Cs5(O2)F5 (C2/m); HSE06+D3; calculated VBM–CBM gap 3.69 eV
LaBeB (P-6m2); r²SCAN; calculated VBM–CBM gap 0.00 eV
ordered AlP0.5As0.5 (P3m1), (0001) biaxial strain, ε = +2.4%; HSE; calculated VBM–CBM gap 2.31 eV
wurtzite MgO (P63mc), +1.5% biaxial strain in the (0001) plane; r²SCAN; calculated VBM–CBM gap 3.83 eV [experiment: unstrained MgO (Fm-3m): band gap 7.8 eV]